Computed values

Rb6CdBr8F32 (space group P222); r²SCAN+rVV10; net magnetic moment μ 0.00 Bohr magnetons per atom
CaBF5 (space group C2/c); r²SCAN+rVV10; static dielectric constant ε_0 5.0
Pt3Sn (space group I4/mmm); DFT-PBE; atomic volume 16.8 A^3/atom [measured: Pt3Sn (Pm-3m): volume = 16.00 Å³/atom (diffraction)]
Zr3TiN4 (space group I4/mmm); DFT-PBEsol; phonon-limited basal-plane resistivity at 300 K 18.37 uOhm cm; ρ_c (phonon-limited, 300 K) 17.64 uOhm cm; λ_e-ph 0.842; average distance an electron travels between collisions at 300 K 3.913 nm
Mo2BiTlO8 (space group Pccm); G0W0 with spin-orbit coupling; calculated bandgap energy 3.72 eV
Be2NbB2 (space group I4/mmm); DFT (r2SCAN); ρ 5.08 g cm⁻³; energy relative to competing phases 22 meV per atom; crystal binding energy relative to isolated atoms 5.72 eV/atom; DOS at the Fermi level 0.31 per eV per atom
B11 AgZr (space group P4/nmm), under an applied pressure of 9 GPa; DFT-PBEsol; lattice parameter along the a axis 3.375 Å; unit-cell parameter c 6.380 Å; ρ 9.096 g cm⁻³; average nearest-neighbour interatomic distance 2.818 Å; minimum first-shell coordination distance d_min of Zr 2.845 Å; first-shell Zr bond distance (max.) 3.384 Å [measured: AgZr (TiCu type (B11), P4/nmm) at ambient pressure: a = 3.47 Å]
lithium hexahydridoplatinate(IV) (space group Fm-3m); DFT (r2SCAN); atomic volume 8.3 A^3/atom
β-cristobalite silica (space group I-42d), (001) biaxial strain, ε = -1%; PET-OMAD-S+D3(BJ) (machine-learned potential); mean phonon thermal conductivity κ_ph at a temperature of 300 K 17.18 W/mK; lattice thermal conductivity perpendicular to the c axis at 300 K 17.97 W/mK; c-axis phonon thermal conductivity κ_ph at T = 300 K 15.62 W/mK; average lattice thermal conductivity of the isotopically pure crystal at 300 K 17.22 W/mK [measured: unstrained SiO2 (amorphous, fused silica (transparent)): thermal conductivity = 1.38 W/(m K); unstrained SiO2 (hexagonal): thermal conductivity = 6.8 W/(m K) (in the basal plane, 298 K), thermal conductivity = 13 W/(m K) (along c, 298 K)]
K2Si2O5 (space group P63); r²SCAN+rVV10; net magnetic moment μ 0.00 Bohr magnetons per atom
Li2BeSiO4 (space group Pmn21), temperature: 300; Boltzmann equation in PET-MAD, on a structure that the potential relaxed and DFT didn't; isotropic average of the lattice thermal conductivity κ_l at 300 K from MLP-based BTE calculations 38.31 W/mK; κ_L along the highest-κ_L direction (BTE, MLIP, 300 K) 47.78 W/mK; lattice thermal conductivity along the least conductive direction at 300 K (BTE, machine-learned potential) 22.73 W/mK; max-to-min anisotropy ratio of the phonon thermal conductivity at 300 K from BTE calculations with a machine-learned force field 2.10; average isotopically pure lattice thermal conductivity at 300 K (BTE, machine-learning potential) 39.32 W/mK; MLIP-BTE average phonon linewidth normalized by frequency at 300 K 0.6 %
MnBi2O4 (space group P2_1); hybrid DFT (HSE06); calculated direct band gap 2.38 eV
FeNi7O8 (space group Fm-3m); r²SCAN+U; atomic volume 9.3 A^3/atom
AlKTe2 (space group C2/c); DFT (r2SCAN); high-frequency dielectric constant ε_∞ 4.94
zinc-blende boron phosphide, under an applied pressure of 5 GPa; SevenNet-l3i5+D3(BJ) (machine-learned potential); atomic volume 11.0 A^3/atom [measured: BP (F-43m) at ambient pressure: volume = 11.77 Å³/atom (diffraction)]
SrPt3P (space group P4mm); anisotropic Eliashberg theory in PBEsol; superconducting critical temperature T_c (anisotropic Migdal–Eliashberg) 6.4 K [measured: SrPt3P (P4/nmm): superconducting temperature = 8.5 K (single crystal, electrical resistivity)]